Simulation summary

C32H28Br2CuN4 in No. 2 / r2SCAN+rVV10 / E_above_hull 183 meV/atom / cohesive energy (E_coh) 5.09 eV/atom / calculated density 1.74 g cm⁻³
SrCu(SeO4)2 in No. 2 / r2SCAN shifted to the HSE06 gap / direct absorption onset at α = 1 μm⁻¹ 4.26 eV / computed absorption onset energy minus bandgap 0.06 eV / direct absorption onset at α = 10 μm⁻¹ 5.76 eV / 589 nm absorption coefficient due to k-conserving transitions 0.00 per μm / ideal solar cell efficiency η (thickness L = 0.5 μm, direct absorption) 0.0 %
ordered AgSn0.5Ge0.5S2 in No. 31, tin-on-germanium antisite, defect formation energy minimized over growth conditions / r2SCAN with HSE06 band edges / defect formation energy at the valence band maximum (q = 0) 0.26 eV / defect formation energy at the valence band maximum (q = -1) 2.36 eV / defect formation energy at the valence band maximum (q = -2) 3.93 eV
AgTiO(AsO4) in No. 15 / r²SCAN / E_above_hull 4 meV/atom / cohesive energy (E_coh) 4.96 eV/atom / calculated density 5.23 g cm⁻³
Ba2ZnGa4Al3 in No. 115 / r²SCAN / mean atoms-in-molecules (AIM) charge on Ba 1.17 e / mean atoms-in-molecules (AIM) charge on Zn -0.15 e / mean atoms-in-molecules (AIM) charge on Ga -1.12 e / mean atoms-in-molecules (AIM) charge on Al 0.76 e
Cu6ZnSn in No. 11 / r²SCAN / calculated density 9.05 g cm⁻³ / formation energy with respect to competing phases 28 meV/atom / cohesive energy (E_coh) 3.52 eV/atom / electronic density of states at the Fermi level N(EF) 0.27 per eV per atom
Fe-langasite Ba3Fe3TaSi2O14 / r2SCAN+U / net magnetic moment μ 0.2 μ_B/atom
YMgAsO in No. 129 / LDA (remark: doubtful) / effective mass of electrons 0.32 m₀
Ba3La2Te10 in No. 139 / r²SCAN / plasma energy (minimum over polarisation directions) 0.32 eV / ratio of the two largest principal plasma energies (smaller/larger) 1 / planar-surface αs 46 % / Q_LSP (−ε′/ε″) at 1064 nm 3.39 / spectral reflectance at 1064 nm 68 % / difference in %R between polarizations (λ = 1064 nm) 72 points
amorphous Si80B20 oxynitride with 26% N / r2SCAN+rVV10 (remark: a learned potential made the glass; the cells have voids) / longitudinal speed of sound 6.76 km/s / shear wave velocity 3.91 km/s
AuSiP in No. 160, 300 K / r²SCAN / median mean free path (MFP) of heat-conducting phonons 52 nm / median group velocity vg of the heat carriers 3.4 km/s / median phonon scattering time for heat-carrying modes 18 ps
La2MgIrO6 in R-3 / r²SCAN / reflectivity (450 nm) 19 % / reflectivity (550 nm) 19 % / reflectivity (633 nm) 17 % / reflectivity (650 nm) 16 %
Bi2Fe4O9 in Pbam / r2SCAN+U / spacing between the uppermost valence band and the next one of like spin 0.07 eV
CaCu6Al6 in Immm / r²SCAN / volume-normalized absorption cross section of a small nanosphere in water (400–700 nm) 14 μm²/μm³ / volume-normalized absorption cross section of a small nanosphere in water (700–1350 nm) 4.0 μm²/μm³
CoPt in C2/m, (001) surface / r²SCAN / γ_surf 1.5 J/m2
CaAuAs in No. 194 / r²SCAN / imaginary part of the interband dielectric function at 3 eV 15 / imaginary part of the interband dielectric function at 5 eV 7.2
cubic Rh(111) on cubic ZnAl2S4(110) / r2SCAN+rVV10 with HSE06 band edges (remark: this method failed a lab check: a barrier's change between two metals on one substrate) / electron barrier height 1.45 eV / hole barrier height 1.96 eV
Cu2TiAl in P63/mmc / r²SCAN / mean atoms-in-molecules (AIM) charge on Cu -1.43 e / mean atoms-in-molecules (AIM) charge on Ti 1.40 e / mean atoms-in-molecules (AIM) charge on Al 1.46 e
zinc telluride in No. 59 / r2SCAN+rVV10 / electron effective mass me* along the a direction 0.17 m₀ / electron effective mass along c 0.47 m₀ / me* along b 0.84 m₀ [expt.: ZnTe (F-43m): electron mass = 0.13 m_e; ZnTe (cubic, F-43m): electron mass = 0.122 m_e]
KErS2 in No. 166 / r2SCAN+rVV10 and r2SCAN / Fröhlich polaron constant α of conduction electrons 1.90 / polaronic binding energy of a conduction electron 71 meV / polaron effective mass m*p (electron) 0.80 m₀ / valence-band Fröhlich constant 2.20 / E_bind of the hole polaron 82 meV / polaron mass for holes 1.3 m₀
TiAu2Zn2 in No. 63 / r²SCAN / wavelength of the dip in R(λ) 410 nm / dip reflectance 46 %
C8H2Cl4O4 in C2/m, at 4.5 GPa / LDA (remark: doubtful) / directional harmonic mean hole mass ⟨1/mh*⟩⁻¹ 3.194 m₀
AlGaN2(000-1) contacted by ZrCr2 / r2SCAN with HSE06 band edges (remark: this method failed its lab check) / electron barrier height 1.51 eV / hole barrier height 2.68 eV
LaNb6Sn6 in No. 71 / r²SCAN / E_form -0.4 eV/atom
Fd-3m Si(111) on Pmn21 Cu2MgSiSe4(010) / r2SCAN+rVV10 / closest atomic contact across the interface 2.26 Å
Ba2ThPd3 in No. 71 / r²SCAN / calculated density 7.97 g cm⁻³ / formation energy with respect to competing phases 56 meV/atom / cohesive energy (E_coh) 4.35 eV/atom / electronic density of states at the Fermi level N(EF) 0.72 per eV per atom
VFeSb in No. 194 / PBEsol / V/N 14 Å³ per atom
IrSn4 in No. 68, -3.6% biaxial strain in (010), no Poisson relaxation / TM / computed bandgap energy 0.0 eV [expt.: unstrained IrSn4 (I41/acd): band gap = 0 eV (a metal, no gap)]
Ti4NbS5Se5 in No. 156 / rVV10 / V/N 21 Å³ per atom
C6N4S2Cl2 in No. 14 / r2SCAN + spin-orbit coupling / spin-splitting energy ΔE (VB) 0.00 meV / valence-band linear Rashba/Dresselhaus spin-splitting coefficient 0.00 eV Å / conduction-electron spin splitting 0.00 meV / linear spin-splitting coefficient of the conduction band 0.00 eV Å
rutile MgF2 in P42/mnm / r²SCAN / 1D RMS atomic displacement (F, 0 K) 5.9 pm / 1D RMS atomic displacement (F, 300 K) 9.0 pm / 1D RMS atomic displacement (Mg, 0 K) 4.9 pm / 1D RMS atomic displacement (Mg, 300 K) 7.5 pm
Cs2Cu3ScF12 in No. 12 / r²SCAN / computed bandgap energy 0.0 eV